Simulation summary

PET-OMat-S (machine-learned potential) run on Co2AuNi5 [I4/mmm] finished: V/N = 11.8 Å³/atom
r²SCAN+rVV10 run on HgIn2SnBr4 [C2/m] finished: V/N = 31.2 Å³/atom
DFT-r2SCAN run on SnTi3O [Cmcm] finished: V/N = 14.8 Å³/atom
MACE-MPA-0 (machine-learned potential) run on TiGeO4 [I41/a] finished: V/N = 9.7 Å³/atom
DFT-r2SCAN run on ZnCr [P4/mmm] (remark: not the ground state; doubtful) finished: V/N = 12.3 Å³/atom
DFT-r2SCAN run on Al9Fe4ErSi6 [P42/nmc] finished: V/N = 13.9 Å³/atom; vs expt.: volume 14.26 Å³/atom (298 K, diffraction)
DFT-PBEsol run on tricalcium divanadate [C2/m] finished: V/N = 12.8 Å³/atom
DFT-r2SCAN run on AuPd6Co [P4/mmm] finished: V/N = 14.9 Å³/atom
PET-MAD-S 1.6 (machine-learned potential) run on Ga3In2As4P [I-4m2] finished: V/N = 24.5 Å³/atom
r²SCAN+rVV10 run on TaSe [R-3m] finished: V/N = 21.0 Å³/atom
PET-MAD-S 1.6 (machine-learned potential) run on CdMgTe2 [P-4m2] finished: V/N = 34.4 Å³/atom
MACE-MPA-0 (machine-learned potential) run on Sc3C2 [R-3m], at 15 GPa finished: V/N = 14.2 Å³/atom